How well do first-principles methods describe rock-salt CsF?

Electronic dielectric constant. Calculations give 2.15 with B3LYP, 2.22 with BLYP, 2.288 with DFT (PBE), 2.19 with PBE0, 2.31 with r²SCAN, on the r²SCAN+rVV10 structure, 2.17 with revPBE, 2.28 with r²SCAN, on the r²SCAN+D4 structure, 2.28 with HSEsol, 2.275 with DFT (r2SCAN), 2.53 with DFT-LDA, 2.18 with hybrid DFT (HSE06), 2.26 with HSE06+D3, 2.42 with DFT (PBEsol) and 2.3 with r²SCAN with spin-orbit coupling, by independent particles and with the shift to HSE06's gap, on the r²SCAN structure. In the lab it is 2.2, 2.16 and 2.17 (square of refractive index, labelled sodium D line).

Young's modulus. Calculations give 26.1 GPa with hybrid DFT (HSE06), 28.8 GPa with DFT (PBEsol), 26.2 GPa with PBE0, 23.7 GPa with revPBE+D3, 28.13 GPa with DFT (r2SCAN), 29.6 GPa with SCAN, 19.7 GPa with RPBE, 30.6 GPa with LAK, 30 GPa with r²SCAN+rVV10, 24.83 GPa with DFT (PBE), 25.8 GPa with B3LYP, 29 GPa with vdW-DF3-opt2, 29.81 GPa with PW91 and 32.27 GPa with DFT-LDA. Experiment gives 25.41 GPa (NaCl structure, polycrystal, 298 K, Voigt-Reuss-Hill average of single-crystal constants, from single-crystal elastic constants).

Volume. Calculations give 26.65 Å³/atom with WC, 27.99 Å³/atom with hybrid DFT (HSE06), 27.17 Å³/atom with PET-OMATPES (a learned potential that was trained on r²SCAN), at its own relaxed structure and not DFT's, 27.37 Å³/atom with PBEsol, at 300 K with vibrations, on the crystal relaxed again in that, 26.99 Å³/atom with r²SCAN-L, 28.52 Å³/atom with DFT (PBE), 26.95 Å³/atom with r²SCAN+D4, 28.24 Å³/atom with MACE-MPA-0 (a learned potential that was trained on PBE), at its own relaxed structure and not DFT's, 30.4 Å³/atom with RPBE, 27.37 Å³/atom with MACE-MPA-0+D3(BJ) (machine-learned potential), 27.9 Å³/atom with PBE0, 28.67 Å³/atom with revPBE, 26.79 Å³/atom with r²SCAN0 and 26.42 Å³/atom with DFT (PBEsol). In the lab it is 27.11 Å³/atom (diffraction).

Band gap. Calculations give 7.06 eV with r²SCANh, 11.23 eV with QSGW, on the r²SCAN structure, 7.26 eV with hybrid DFT (HSE06), 8.07 eV with TASK, on the r²SCAN structure, 5.37 eV with DFT (PBEsol), 5.39 eV with DFT-LDA, 6.11 eV with DFT (r2SCAN), 5.44 eV with AM05, 5.30 eV with DFT (PBE), 8.28 eV with GW (G0W0@PBEsol), 7.24 eV with HSE06, changed by as much as spin-orbit coupling changes the semilocal one, on the r²SCAN structure, 7.56 eV with mBJ, 8.46 eV with r²SCAN0 and 7.98 eV with PBE0. Experiment gives 10.0 eV, 9.8 eV (NaCl structure) and 9.9 eV (rocksalt).

Entropy at 300 K. Calculations give 92.56 J/(K mol CsF) with DFT (PBEsol), 87.98 J/(K mol CsF) with DFT-LDA, 91.2 J/(K mol CsF) with DFT (r2SCAN), 94.02 J/(K mol CsF) with PET-OMAD-S (machine-learned potential) and 97.12 J/(K mol CsF) with DFT (PBE). Measurements give 92.8 J/(mol K) (standard entropy, 298 K), 93 J/(mol K) (standard entropy, 298 K) and 21.1 cal/(mol K) (standard entropy, 298 K).

C11. Calculations give 52.8 GPa with r²SCAN0, 51.8 GPa with rev-vdW-DF2, 40.8 GPa with PBE0, 52.9 GPa with r²SCAN+D4, 67.15 GPa with DFT-LDA, 55.4 GPa with optB88-vdW, 50.34 GPa with DFT (PBEsol), 54.9 GPa with r²SCAN+D3, 40.4 GPa with hybrid DFT (HSE06), 33.4 GPa with BLYP, 54.7 GPa with SCAN, 51.1 GPa with DFT (r2SCAN), 38.1 GPa with B3LYP and 46.5 GPa with MS2. Measurements give 44.06 GPa (NaCl structure).

C12. Calculations give 13 GPa with PBE0, 13.71 GPa with PBE+SOC, 13.35 GPa with DFT (r2SCAN), 12.58 GPa with DFT (PBE), 12.9 GPa with optB86b-vdW, 13.5 GPa with r²SCAN+D3, 10.4 GPa with vdW-DF-cx, 14.83 GPa with PET-OMAD-S (machine-learned potential), 13.1 GPa with hybrid DFT (HSE06), 11.98 GPa with PET-OMat-S+D3(BJ) (machine-learned potential), 10.5 GPa with BEEF-vdW, 16.96 GPa with DFT-LDA, 13.55 GPa with SCAN and 12.8 GPa with vdW-DF3-opt2. Measurements give 13.8 GPa (NaCl structure, single crystal, 298 K, adiabatic, ultrasonic), 12.45 GPa (300 K) and 15.4 GPa (rocksalt).

Static dielectric constant. Calculations give 8.23 with r²SCANh, 8.544 with DFT-LDA, 9.974 with DFT (PBEsol), 10.2 with hybrid DFT (HSE06), 10 with B3LYP, 8.24 with HSE06+D3, 10.1 with PBE0, 8.01 with r²SCAN+D3, 8.05 with r²SCAN0, 8.37 with DFT (r2SCAN), 9.724 with PBE+D3(BJ), 15.8 with RPBE, 9.16 with HSEsol and 10.49 with DFT (PBE). In the lab it is 8.08 (NaCl structure, 300 K), 7.27 (4.2 K), 8.108 (300 K) and 8.22 (NaCl structure, 350 K).

Formation energy. Calculations give -2.793 eV/atom with BEEF-vdW, with its ensemble's spread, -2.823 eV/atom with rVV10, -2.873 eV/atom with PET-MAD (a learned potential that was trained on r²SCAN), at its own relaxed structure and not DFT's, -2.642 eV/atom with PET-OMat (a learned potential that was trained on PBE), at its own relaxed structure and not DFT's, -2.607 eV/atom with revTPSS, -2.852 eV/atom with DFT-LDA, -2.701 eV/atom with hybrid DFT (HSE06), -2.856 eV/atom with DFT (r2SCAN), -2.844 eV/atom with HSE06+D3, -2.722 eV/atom with PBE0, -2.919 eV/atom with r²SCAN+rVV10, -2.85 eV/atom with RPA, on the r²SCAN structure, -2.633 eV/atom with DFT (PBE) and -2.657 eV/atom with DFT (PBEsol). Measurements give -530.8 kJ/mol, or -2.751 eV/atom (formation enthalpy, B1, 298 K), -554.7 kJ/mol, or -2.875 eV/atom (formation enthalpy, 298 K) and -531 kJ/mol, or -2.75 eV/atom (formation enthalpy, 298 K).

Debye temperature. Calculations give 169.5 K with MACE-MPA-0+D3(BJ) (machine-learned potential), 159.8 K with DFT (PBE), 169.4 K with DFT (PBEsol), 176.6 K with DFT-LDA, 168 K with DFT (r2SCAN), 174.4 K with PW91, 177.7 K with PBE+SOC, 170.2 K with PET-OMAD-S (machine-learned potential), 167.9 K with PET-OMat-S+D3(BJ) (machine-learned potential), 173.6 K with SCAN and 160.6 K with revTPSS. Measurements give 245 K (from measurements near half the Debye temperature).